Computed values

r2SCAN, of the electrons alone, at long wavelengths predicts that Ba3Al2N4 (Pnna) has a refractive index of 2.441 and a birefringence of 0.059.
HSE06 predicts that α-Zr2N2S ((0001) in-plane biaxial strain of -1%) has a computed direct band gap of 2.762 eV.
r2SCAN+rVV10 gives a (110) slab of YbPdBi (F-43m) an electron work function of 3.90 eV.
r2SCAN+rVV10 predicts that RaBaNH (R-3m) has a volume of 24.1 Å³ per atom.
HSE06 gives Cs2MgSnH6 (Fm-3m) an E_f of 0.00 eV atom⁻¹.
r2SCAN gives FeZn2H6 (Fm-3m) a computed direct band gap of 2.61 eV.
Experiment gives LiC (Immm) at ambient pressure a volume of 11.99 Å³/atom (diffraction). r2SCAN gives LiC (Immm) (at a pressure of 4 GPa) a volume of 10.7 Å³ per atom.
GFN1-xTB (tight binding) predicts that B1 lead selenide ((001) in-plane biaxial strain of +1.5%) has an energy difference ΔE with respect to the unstrained lattice of 10.12 meV/atom and a mean biaxial stress (tension positive) of 4.006 GPa.
rigid-ion Morse (force field) gives ZnO (zinc oxide) (F-43m) (uniaxial strain ∥ [110]: +1.2%) an energy difference ΔE with respect to the unstrained lattice of 0.507 meV/atom and a uniaxial stress σ (positive in tension) of 1.130 GPa.
r2SCAN predicts that CsLa2H2S2 (R-3m) has an E_f of -1.53 eV atom⁻¹.
r2SCAN+U gives Ca5Mn2O7 (Immm) a volume of 12.9 Å³ per atom.
PBEsol, at 300 K with vibrations gives Nb2Ni7Ga5 (P-3m1) a V(300 K) from PBEsol including phonons of 12.81 Å³ per atom.
r2SCAN gives Si7P6S2 (P2/m) a computed band gap of 1.18 eV.
RPBE predicts that IrAl3 (P6_3/mmc) ((0001) in-plane biaxial strain of -1.5%) has a volume of 15.4 Å³ per atom.
r2SCAN predicts that LiPt2In4 (P4/mmm) has an E_f of -0.61 eV atom⁻¹.
SevenNet-l3i5 (machine-learned potential) predicts that CaGaO (P4/nmm) has a softest optical mode frequency at q = 0 (negative if unstable) of 71.09 cm^-1.